Experiments find that Sn2OF2 (C2/m, Z = 4, diffraction) has a unit cell volume of 377 Å³. Experiments find that SrMoO3 (Pm-3m, Z = 1, powder diffraction database) has a unit cell volume of 63 Å³. Experiments find that CaMg2Sb2 (P-3m1, 5 atoms per cell, polycrystal, powder X-ray diffraction) has a unit cell volume of 142 Å³. Experiment gives YbHg (CsCl type, Pm-3m, 2 atoms per cell) a unit cell volume of 52 Å³. Experiment gives Cs2NaFeF6 (R-3m, hexagonal axes, 60 atoms per cell, diffraction) a unit cell volume of 1040 Å³. Experiment gives Mg3Hg (P63/mmc, Z = 2, diffraction) a unit cell volume of 177 Å³. Experiment gives CsSnBr3 (cubic perovskite, Pm-3m, Z = 1, powder XRD) a unit cell volume of 194 Å³. Experiment gives CaZn2Si2H2O8 (Aea2, 60 atoms per cell, 293 K, diffraction) a unit cell volume of 676 Å³. Experiments find that MnCr2O4 (H1_1 (spinel type), Fd-3m, 56 atoms per cell, diffraction) has a unit cell volume of 603 Å³. Experiment gives Rb2Zn5Sb4 (Cmcm, 44 atoms per cell, 200 K, diffraction) a unit cell volume of 1170 Å³. Experiments find that CeIrAl4Si2 (tetragonal, EuIrAl4Si2-type, P4/mmm, 8 atoms per cell, powder XRD) has a unit cell volume of 144 Å³. Experiments find that CrSb (P63/mmc, 4 atoms per cell, 295 K, powder X-ray diffraction) has a unit cell volume of 80 Å³.